Q: What does r²SCAN give for the (0001) surface of beta-Sn3N4 [P63/m] (5.2 Å film)?
A: The surface electron affinity (EA) is 5.64 eV.

Task: estimate the r²SCAN result for Ca3Sc(BO3)3 [Ama2].
Answer: net magnetic moment μ 0.00 μB/atom

Task: estimate the r2SCAN+rVV10 result for MgSe [P4332].
Answer: net magnetic moment μ 0.00 μB/atom

Q: What does r2SCAN+rVV10 give for Na2ZnAc2S5 [P3m1]?
A: The mass density is 4.70 g/cm^3 and the crystal binding energy relative to isolated atoms is 4.49 eV/atom.

Experimentally, CsNbF6 (R-3) has a volume of 18.22 Å³/atom (diffraction).
Q: What does HSE give for CsNbF6 [Fm-3m]?
A: The average volume per atom is 30.1 A^3/atom.

Q: What does r²SCAN give for Pd2MnGa [I4/mmm]?
A: The maximum local magnetic moment is 4.05 Bohr magnetons, the saturation magnetisation μ_0M_s is 0.88 T, the unsigned degree of spin polarisation at EF is 20 % and the energetic preference for ferromagnetism over the lowest-lying alternative ordering is 26 meV per magnetic atom.

Measurements on SiC (F-43m) find a formation enthalpy of -62.7 kJ/mol (3C, 298 K).
Q: What does PBEsol+D3 give for 3C-SiC [F-43m] (remark: doubtful: it includes the strain energy of another functional's geometry)?
A: The ΔHf is -0.27 eV/atom.

Q: What does r2SCAN+U give for MnVO3 [Cc]?
A: The mass density is 4.93 g/cm^3.

Q: What does r2SCAN+rVV10 give for SrCdBi2 [I4/mmm]?
A: The average volume per atom is 30.9 A^3/atom.

Q: What does r2SCANh give for LiCuZnS2 [P3m1]?
A: The computed Eg^dir is 1.66 eV, the mass density is 4.01 g/cm^3 and the decomposition energy (negative if stable) is 53 meV per atom.

Q: What does PET-OMat-S (machine-learned potential) give for ordered NbAs0.5P0.5(010) [Imm2] (3.4 Å film)?
A: The E_surf is 1.81 J/m².

When TiCu (P4/nmm) at ambient pressure is measured, the volume is 14.22 Å³/atom (diffraction).
Task: estimate the EAM (force field) result for gamma-TiCu [P4/nmm] (at 6 GPa).
Answer: average volume per atom 14.1 A^3/atom

Q: What does r2SCAN+rVV10 give for BaIn2Te4 [Cccm]?
A: The electron band mass is 0.29 mₑ.

Q: What does r²SCAN give for ScBC [P-6m2]?
A: The ΔHf is -0.67 eV/atom.

Q: What does PET-MAD-S 1.6 (machine-learned potential) give for ordered AlP0.5As0.5 [P3m1] (+3.6% biaxial strain in the (0001) plane, other dimensions held)?
A: The strain energy per atom is 31.00 meV per atom and the average in-plane normal stress (+ tensile, − compressive) is 5.910 GPa.

Q: What does r2SCAN+rVV10 give for LiAgBr2 [I-42d]?
A: The highest hole effective mass in any crystal direction is 3.14 mₑ, the vertical energy spacing from the valence band edge to the next band below is 0.12 eV, the minimum energy separation to the next conduction band for states near the CBM is 2.04 eV, the minimum energy spacing between the highest and second-highest valence bands near the band edge is 0.06 eV, the splitting between the spin-up and spin-down conduction band minima is 0.00 eV and the energy separation between the VBM and the opposite-spin valence band edge is 0.00 eV.

Q: What does GGA-PBE give for LuAcCd2 [Fm-3m]?
A: The ΔHf is -0.24 eV/atom.

Measurements on Al (Fm-3m) at ambient pressure find an electron–phonon coupling constant of 0.42 (inversion of superconducting tunnelling spectra).
Task: estimate the GGA-PBEsol result for Al [Fm-3m] (at 10 GPa).
Answer: electron-phonon coupling constant λ 0.302 and electron mean free path (EMFP) at 300 K 33.29 nm

Task: estimate the PET-OMAD-S (machine-learned potential) result for BeTe [F-43m] (+1.5% biaxial strain in the (001) plane).
Answer: average lattice thermal conductivity at 300 K 79.39 W/(m K), lattice contribution to the thermal conductivity normal to the c axis at 300 K 79.75 W/(m K), c-axis lattice thermal conductivity at 300 K 78.69 W/(m K) and orientation-averaged phonon thermal conductivity at 300 K for isotopically pure material 153.9 W/(m K)

Task: estimate the r2SCAN+rVV10 result for CoMnPN3 [Cc].
Answer: maximum local magnetic moment 3.54 Bohr magnetons, saturation magnetisation μ_0M_s 0.00 T and energetic preference for ferromagnetism over the lowest-lying alternative ordering -430 meV per magnetic atom

When CdS (P63mc) is measured, the Poisson's ratio is 0.38 and the longitudinal speed of sound is 4.5 km/s (single crystal, 300 K, piezoelectrically active mode). When CdS (wurtzite, P63mc) is measured, the transverse speed of sound is 1.84 km/s and the Debye temperature is 219 K (0 K).
Task: estimate the GGA-PBEsol result for zinc-blende CdS.
Answer: Poisson's ratio (Hill) 0.369, aggregate compressional wave velocity VP 4.179 km/s, polycrystalline transverse sound velocity 1.903 km/s and Debye temperature (elastic) 218.9 K

Q: What does r2SCAN+U give for BaAgVO4 [P-3m1]?
A: The ΔHf is -2.23 eV/atom.

Task: estimate the HSE result for Cs2HgO2 [I4/mmm].
Answer: computed energy band gap 3.51 eV

Experiment gives Na2MoO4 (Fd-3m) a density of 3.6 g/cm³ (cubic, H1_1 type).
Task: estimate the r²SCAN result for Na2MoO4 [Fd-3m].
Answer: mass density 3.67 g/cm^3, decomposition energy (negative if stable) -103 meV per atom and crystal binding energy relative to isolated atoms 4.97 eV/atom

Task: estimate the r²SCAN result for Ga2AlAs3(100) [Imm2] (10.0 Å film).
Answer: surface IP 5.32 eV

Q: What does r2SCAN+U give for BaCaFe4O7 [Cc]?
A: The net magnetic moment μ is 0.00 μB/atom.

Task: estimate the r2SCAN+rVV10 result for Ag3AsS4 [Pmn21].
Answer: net magnetic moment μ 0.00 μB/atom

Task: estimate the r²SCAN result for YNiMn2O6 [Pc].
Answer: average volume per atom 10.2 A^3/atom

Q: What does r²SCAN give for Nd2UO6 [Immm]?
A: The average volume per atom is 13.6 A^3/atom.

Task: estimate the GGA-PBEsol result for CrB-type VB.
Answer: average DOS within approximately ±0.2 eV of the Fermi level 0.291 states/eV per atom, average electron speed at the Fermi level 4.043 10⁵ m/s, polarization-averaged intraband plasma energy 4.173 eV and bulk resistivity × MFP, directional mean 12.80 10⁻¹⁶ Ω m²

Task: estimate the GGA-PBE result for L12 PdCu3 [Pm-3m] (on the lattice of AuCu3) (remark: doubtful).
Answer: average electron speed at the Fermi level 6.300 10⁵ m/s

Task: estimate the r²SCAN result for Rb2MoO3(SeO3) [Pnma].
Answer: ΔHf -1.85 eV/atom